We ran r2SCAN+rVV10 with HSE06 band edges on the Na(111) (Im-3m)/MoSe₂(0001) (P6₃/mmc) contact (remark: this method failed a lab check: a barrier's change between two metals on one substrate) and found that its n-type barrier height is 0.377 eV and its p-type barrier height is 1.02 eV.
We ran r2SCAN+rVV10 on the NiAuIn₄ (101) surface (No. 123) (11.0 Å thin film) and found that its calculated band-gap energy is 0.00 eV.
We ran r2SCAN with HSE06 band edges on Cl on O's site in Ba2Ti4O9F2 (C2/m) (site 2a at 0 0 0) (remark: further charges may be stable) and found that its FWHM at room temperature of the luminescence from hole capture by a centre of charge 0 is 0.62 eV.
In the lab, AgCrSe2 (ordered layered phase, R3m) shows a band gap of 0.5 eV (single crystal, optical conductivity from reflectivity). We ran HSE on silver chromium diselenide (No. 166) and found that its calculated band-gap energy is 0.77 eV.
We ran r²SCAN on Ni₂Rh₃Pt₄ (No. 12) and found that its nickel site moment is 1.03 μB.
When BaCoO₂ (No. 122) is calculated with r2SCAN+U, the max. atomic moment is 2.45 μB, the net magnetization is 0.00 T and the energy gain of the FM state over the most stable alternative spin configuration is -21 meV per magnetic atom.
When PdPtAg4 (Pmmm) is calculated with r²SCAN, the average QTAIM atomic volume of Pd is 16.9 Å3, the average QTAIM atomic volume of Pt is 18.8 Å3 and the average QTAIM atomic volume of Ag is 15.7 Å3.
We ran r²SCAN on Sm₂SCl₄ (No. 15) (absolute temperature 300 K) and found that its frequency below which phonons contribute 50% of κ_L is 36 1/cm and its frequency below which phonons contribute 90% of κ_L is 119 1/cm.
We ran r²SCAN on AuAsOS (P21) and found that its average Bader charge of Au is 0.15 e, its average Bader charge of As is 1.52 e, its average Bader charge of O is -1.21 e and its average Bader charge of S is -0.46 e.
We ran r2SCAN with HSE06 band edges on a Zn-on-In antisite defect in CuZn₂InSe₄ (No. 121) (growth conditions giving the lowest defect formation energy) (remark: further charges may be stable) and found that its midgap formation energy is 0.20 eV.
We ran r2SCAN shifted to the HSE06 gap on PaVO5 (C2/c) and found that its photon energy hν at the 1 per micron onset of direct absorption is 4.59 eV, its calculated absorption edge offset above E_g is 0.16 eV, its photon energy hν at the 10 per micron onset of direct absorption is 4.84 eV, its coefficient of direct absorption for 589 nm light is 0.00 per μm and its photovoltaic efficiency limit of a 0.5 μm film from direct optical transitions is 0.0 %.
When K₄Na₂TeO₆ (No. 14) is calculated with r²SCAN, the number of 3p electrons per potassium atom in filled states is 5.9, the potassium 3p band centre (filled states only, valence band top at zero) is -12.69 eV, the number of 5s electrons per tellurium atom in filled states is 0.7, the tellurium 5s band centre (filled states only, valence band top at zero) is -8.42 eV, the number of 5p electrons per tellurium atom in filled states is 1.3 and the tellurium 5p band centre (filled states only, valence band top at zero) is -4.28 eV.